Calculated properties

compound  symmetry  system  method  result  experimental value
ordered PtS0.75Se1.25  P3m1, No. 156  biaxial ε_∥ = +3%, (0001) plane  r²SCAN  density of states within about 0.4 eV of the Fermi energy 0.232 states/eV per atom  -
Sc2FeZn6  C2/m, No. 12  -  r²SCAN  modulus of rigidity (G) 27.9 GPa; modulus of elasticity 76.0 GPa; Poisson's coefficient ν 0.36; crystal density 6.26 g/cc; bulk modulus under hydrostatic loading 93.2 GPa; Ranganathan–Ostoja-Starzewski anisotropy index 3.3  -
MgCu5Ga2  P4/mmm, No. 123  -  r²SCAN  L* value 70; a* coordinate in CIELAB color space 3; CIE 1976 b* coordinate -13; metric chroma C*_ab 13  -
Sr2Ni2Zn  R-3m, No. 166  -  r2SCAN+rVV10  electronic DOS at the Fermi energy 0.73 per eV per atom  -
Ag3In  I4/mmm  -  r²SCAN  4d orbital population per Ag atom (occupied states) 9.8; silver 4d band centre (filled states only, Fermi level at zero) -5.11 eV; 5s orbital population per In atom (occupied states) 1.4; indium 5s band centre (filled states only, Fermi level at zero) -5.99 eV; 5p orbital population per In atom (occupied states) 2.6; indium 5p band centre (filled states only, Fermi level at zero) -3.26 eV  -
brookite TiO2  Pbca  +5.4% shear strain between [001] and [100]  optPBE-vdW  effective mass of electrons 1.38 m0  unstrained TiO2 (anatase, I41/amd): electron mass 1 m_e (smallest effective mass, slightly oxygen-deficient)
ferroelectric NaNO2  -  -  MS2  average volume per atom 13 Å3/atom  volume 13.83 Å³/atom (diffraction)
AlMo4S8  R3m  -  r2SCAN shifted to the HSE06 gap  ordinary refractive index at 589 nm 3.57; real part of the refractive index for E ∥ c at 589 nm 3.51  -